The first ionization potential is 7.58 eV for silver, 8.99 eV for cadmium, 5.79 eV for indium and 7.34 eV for tin.